We ran r2SCAN+rVV10 on Rb<sub>3</sub>MnSc<sub>3</sub>Te<sub>8</sub> in R-3m, no. 166 and found that its energy above hull (E<sub>hull</sub>) is 52 meV atom⁻¹, its cohesive energy (E<sub>coh</sub>) is 3.79 eV atom⁻¹, its DOS at the Fermi level is 0.24 per eV per atom, its bare linear specific-heat coefficient γ<sub>b</sub> is 8.5 mJ/(mol K²), its density ρ is 4.70 g cm⁻³ and its energy of formation including the spin-orbit interaction is -1.210 eV atom⁻¹. We ran r2SCAN+rVV10 on BiSnSe in R3m, no. 160 and found that its energy above hull (E<sub>hull</sub>) is 87 meV atom⁻¹, its cohesive energy (E<sub>coh</sub>) is 3.14 eV atom⁻¹, its DOS at the Fermi level is 0.10 per eV per atom, its bare linear specific-heat coefficient γ<sub>b</sub> is 0.72 mJ/(mol K²), its density ρ is 7.23 g cm⁻³ and its energy of formation including the spin-orbit interaction is -0.227 eV atom⁻¹. We ran r²SCAN on ringwoodite (Mg<sub>2</sub>SiO<sub>4</sub>) and found that its Cv (T = 50 K) is 3.5 J/(mol K), its Cv (T = 100 K) is 24.5 J/(mol K), its Cv (T = 200 K) is 79.1 J/(mol K), its Cv (T = 298 K) is 114.1 J/(mol K), its Cv (T = 600 K) is 154.7 J/(mol K) and its Cv (T = 1000 K) is 166.6 J/(mol K). Experimentally, Mg2SiO4 (Fd-3m) has a heat capacity of 117.2 J/(mol K) (powder, 306 K, differential scanning calorimetry). We ran PBEsol+DMFT on Ti<sub>4</sub>Fe<sub>2</sub>IrRh in P4/mmm, no. 123 (1/1 superlattice) and found that its electronic specific heat coefficient is 36.640 mJ/(mol K²). We ran r2SCAN+rVV10 on FrRb<sub>2</sub>Au<sub>3</sub>Sb<sub>2</sub> in R-3m, no. 166 and found that its lattice vibrational entropy at 50 K is 131.2 J/(mol K), its lattice vibrational entropy at 100 K is 241.6 J/(mol K), its lattice vibrational entropy at 200 K is 370.4 J/(mol K), its lattice vibrational entropy at 298 K is 448.8 J/(mol K), its lattice vibrational entropy at 600 K is 587.2 J/(mol K) and its lattice vibrational entropy at 1000 K is 688.8 J/(mol K). When Sc<sub>6</sub>Mg<sub>2</sub>C in Fm-3m, no. 225 is calculated with r²SCAN, the energy above hull (E<sub>hull</sub>) is 0.0 meV atom⁻¹, the cohesive energy (E<sub>coh</sub>) is 4.14 eV atom⁻¹, the DOS at the Fermi level is 0.88 per eV per atom, the bare linear specific-heat coefficient γ<sub>b</sub> is 18.72 mJ/(mol K²) and the density ρ is 2.78 g cm⁻³. We ran r²SCAN on WPt5Cu2 in I4/mmm and found that its energy above hull (E<sub>hull</sub>) is 54 meV atom⁻¹, its cohesive energy (E<sub>coh</sub>) is 5.72 eV atom⁻¹, its DOS at the Fermi level is 0.93 per eV per atom, its bare linear specific-heat coefficient γ<sub>b</sub> is 17.60 mJ/(mol K²), its density ρ is 18.56 g cm⁻³ and its energy of formation including the spin-orbit interaction is -0.192 eV atom⁻¹. When YRu2GaC in Cmcm is calculated with r²SCAN, the energy above hull (E<sub>hull</sub>) is 0.0 meV atom⁻¹, the cohesive energy (E<sub>coh</sub>) is 5.90 eV atom⁻¹, the DOS at the Fermi level is 0.82 per eV per atom, the bare linear specific-heat coefficient γ<sub>b</sub> is 9.70 mJ/(mol K²) and the density ρ is 7.92 g cm⁻³. When Zr6Pb2O in P4/mnc is calculated with r²SCAN, the energy above hull (E<sub>hull</sub>) is 124 meV atom⁻¹, the cohesive energy (E<sub>coh</sub>) is 5.51 eV atom⁻¹, the DOS at the Fermi level is 0.56 per eV per atom, the bare linear specific-heat coefficient γ<sub>b</sub> is 11.88 mJ/(mol K²), the density ρ is 8.79 g cm⁻³ and the energy of formation including the spin-orbit interaction is -0.774 eV atom⁻¹. We ran r²SCAN on RhPt<sub>2</sub>Cu in P4/mmm, no. 123 and found that its energy above hull (E<sub>hull</sub>) is 40 meV atom⁻¹, its cohesive energy (E<sub>coh</sub>) is 5.25 eV atom⁻¹, its DOS at the Fermi level is 0.79 per eV per atom, its bare linear specific-heat coefficient γ<sub>b</sub> is 7.44 mJ/(mol K²), its density ρ is 16.46 g cm⁻³ and its energy of formation including the spin-orbit interaction is -0.077 eV atom⁻¹. We ran r²SCAN on Ti2NbV2B6 in Cmmm and found that its energy above hull (E<sub>hull</sub>) is 50 meV atom⁻¹, its cohesive energy (E<sub>coh</sub>) is 6.58 eV atom⁻¹, its DOS at the Fermi level is 0.24 per eV per atom, its bare linear specific-heat coefficient γ<sub>b</sub> is 6.3 mJ/(mol K²) and its density ρ is 5.60 g cm⁻³. We ran r²SCAN on Sc2SnAs in Cmcm and found that its energy above hull (E<sub>hull</sub>) is 51 meV atom⁻¹, its cohesive energy (E<sub>coh</sub>) is 4.64 eV atom⁻¹, its DOS at the Fermi level is 0.37 per eV per atom, its bare linear specific-heat coefficient γ<sub>b</sub> is 3.48 mJ/(mol K²), its density ρ is 5.28 g cm⁻³ and its energy of formation including the spin-orbit interaction is -1.095 eV atom⁻¹. We ran r²SCAN on Y<sub>2</sub>Fe<sub>3</sub>Ge<sub>4</sub> in Cmce, no. 64 and found that its energy above hull (E<sub>hull</sub>) is 117 meV atom⁻¹, its cohesive energy (E<sub>coh</sub>) is 4.59 eV atom⁻¹, its DOS at the Fermi level is 0.47 per eV per atom, its bare linear specific-heat coefficient γ<sub>b</sub> is 9.99 mJ/(mol K²) and its density ρ is 6.91 g cm⁻³. When WOBr<sub>4</sub> in I4, no. 79 is calculated with r2SCAN+rVV10, the Cv (T = 50 K) is 59.4 J/(mol K), the Cv (T = 100 K) is 97.2 J/(mol K), the Cv (T = 200 K) is 126.0 J/(mol K), the Cv (T = 298 K) is 135.6 J/(mol K), the Cv (T = 600 K) is 145.2 J/(mol K) and the Cv (T = 1000 K) is 148.2 J/(mol K). When CaPd<sub>2</sub>Si<sub>2</sub> in I4/mmm, no. 139 is calculated with r²SCAN, the lattice vibrational entropy at 50 K is 12.5 J/(mol K), the lattice vibrational entropy at 100 K is 46.5 J/(mol K), the lattice vibrational entropy at 200 K is 107.5 J/(mol K), the lattice vibrational entropy at 298 K is 151.5 J/(mol K), the lattice vibrational entropy at 600 K is 234.5 J/(mol K) and the lattice vibrational entropy at 1000 K is 297.5 J/(mol K). When BaPtZnIn in R3m, no. 160 is calculated with r²SCAN, the energy above hull (E<sub>hull</sub>) is 56 meV atom⁻¹, the cohesive energy (E<sub>coh</sub>) is 3.55 eV atom⁻¹, the DOS at the Fermi level is 0.38 per eV per atom, the bare linear specific-heat coefficient γ<sub>b</sub> is 3.56 mJ/(mol K²), the density ρ is 7.98 g cm⁻³ and the energy of formation including the spin-orbit interaction is -0.634 eV atom⁻¹. We ran r2SCAN, quasi-harmonic to first order, at constant pressure, with the electrons' part, if any on epsilon-TaN in P-62m, no. 189 and found that its r2SCAN isobaric heat capacity at 300 K is 36.4 J/(mol K). Measurements on it find a heat capacity of 41 J/(mol K) (ε, hexagonal). When GdCo<sub>3</sub>B<sub>2</sub> in P6/mmm, no. 191 is calculated with r²SCAN, the Cv (T = 50 K) is 19.2 J/(mol K), the Cv (T = 100 K) is 56.4 J/(mol K), the Cv (T = 200 K) is 101.4 J/(mol K), the Cv (T = 298 K) is 122.4 J/(mol K), the Cv (T = 600 K) is 141.6 J/(mol K) and the Cv (T = 1000 K) is 146.4 J/(mol K). We ran r²SCAN on K<sub>2</sub>TeO<sub>3</sub> in P-3, no. 147 and found that its Cv (T = 50 K) is 47.4 J/(mol K), its Cv (T = 100 K) is 85.2 J/(mol K), its Cv (T = 200 K) is 114.0 J/(mol K), its Cv (T = 298 K) is 127.2 J/(mol K), its Cv (T = 600 K) is 142.2 J/(mol K) and its Cv (T = 1000 K) is 147.0 J/(mol K). We ran r²SCAN on Ba<sub>2</sub>Ni<sub>5</sub>Si<sub>4</sub> in C2/m, no. 12 and found that its energy above hull (E<sub>hull</sub>) is 8 meV atom⁻¹, its cohesive energy (E<sub>coh</sub>) is 4.74 eV atom⁻¹, its DOS at the Fermi level is 0.48 per eV per atom, its bare linear specific-heat coefficient γ<sub>b</sub> is 12.4 mJ/(mol K²) and its density ρ is 5.62 g cm⁻³. When Ti<sub>8</sub>CN<sub>2</sub> in C2/m, no. 12 is calculated with r²SCAN, the energy above hull (E<sub>hull</sub>) is 86 meV atom⁻¹, the cohesive energy (E<sub>coh</sub>) is 5.89 eV atom⁻¹, the DOS at the Fermi level is 0.40 per eV per atom, the bare linear specific-heat coefficient γ<sub>b</sub> is 10.3 mJ/(mol K²) and the density ρ is 4.68 g cm⁻³. When MnSnTeO<sub>6</sub> in P321, no. 150 is calculated with r2SCAN+U, the lattice vibrational entropy at 50 K is 8.1 J/(mol K), the lattice vibrational entropy at 100 K is 36.0 J/(mol K), the lattice vibrational entropy at 200 K is 101.7 J/(mol K), the lattice vibrational entropy at 298 K is 160.2 J/(mol K), the lattice vibrational entropy at 600 K is 292.5 J/(mol K) and the lattice vibrational entropy at 1000 K is 401.4 J/(mol K). When Bi<sub>2</sub>ZnZrO<sub>6</sub> in P2<sub>1</sub>/c, no. 14 is calculated with PET-MAD, harmonic, at constant volume, on a structure that the potential relaxed and DFT didn't, the constant-volume heat capacity C<sub>V</sub> at 298 K (MLIP, harmonic approximation) is 211 J/(mol K). We ran r²SCAN on Cu<sub>5</sub>Sn<sub>4</sub> alloyed with Ni at 6 of 15 Cu positions and found that its volume change vs. the unreacted elements is -9.07 %, its ΔH<sub>f</sub> is -0.153 eV/atom and its E(compound) − E(competing phases) is -0.0089 eV/atom.